When monoclinic RhTiS3 in P2_1/m is calculated with r2SCAN+rVV10, the enthalpy of formation is -1.12 eV atom⁻¹.

We ran PBEsol on rhombohedral ordered Cd0.4Hg0.2Zn0.4Te in R3m and found that its enthalpy of formation is -0.32 eV atom⁻¹.

When a configurationally random alloy of CuGa(Te1−xSex)2 (x = 0.375) in I-42d is calculated with r2SCAN+rVV10, the enthalpy of formation is -0.39 eV atom⁻¹.

We ran rev-vdW-DF2 on monoclinic Ga2SSeTe in Pm and found that its enthalpy of formation is -0.45 eV atom⁻¹.

When monoclinic ordered Ga0.5Al0.375In0.125As0.75Sb0.25 in Cm is calculated with N12 (remark: doubtful: it includes the strain energy of another functional's geometry), the enthalpy of formation is -0.21 eV atom⁻¹.

We ran r2SCAN on rhombohedral PdSi64 in R-3m and found that its enthalpy of formation is 0.01 eV atom⁻¹.

We ran r2SCAN+U on trigonal MnPaReO6 in P-31c and found that its enthalpy of formation is -2.56 eV atom⁻¹.

We ran PBEsol on AlVO4 in Cmcm and found that its enthalpy of formation is -2.67 eV atom⁻¹.

We ran r2SCAN on tetragonal CaZrPd2 in P4/mmm and found that its enthalpy of formation is -0.70 eV atom⁻¹.

When tetragonal Y2NiSb4 in P-4m2 is calculated with r2SCAN+rVV10, the enthalpy of formation is -0.86 eV atom⁻¹.

We ran LDA on tetragonal ordered In0.5Ga0.25Al0.25Sb in P-4m2 and found that its enthalpy of formation is -0.09 eV atom⁻¹.

When NASICON-type RbTi2(PO4)3 is calculated with PBEsol, the enthalpy of formation is -2.64 eV atom⁻¹.

We ran r2SCAN on YRhAl11 in C2/m and found that its enthalpy of formation is -0.31 eV atom⁻¹.

When trigonal SnZnTe2 in P3m1 is calculated with r2SCAN (remark: doubtful: it includes the strain energy of another functional's geometry), the enthalpy of formation is -0.30 eV atom⁻¹.

We ran PBEsol on trigonal ordered Hg0.375Mg0.625S0.875Se0.125 in P3m1 and found that its enthalpy of formation is -0.92 eV atom⁻¹.

We ran r2SCAN on tetragonal Nd2O3 in I4/mmm and found that its enthalpy of formation is -3.11 eV atom⁻¹. As measured, Nd2O3 (P-3m1) has a formation enthalpy of -1807 kJ/mol, or -3.745 eV/atom (powder, 298.15 K, assessed combustion and solution calorimetry).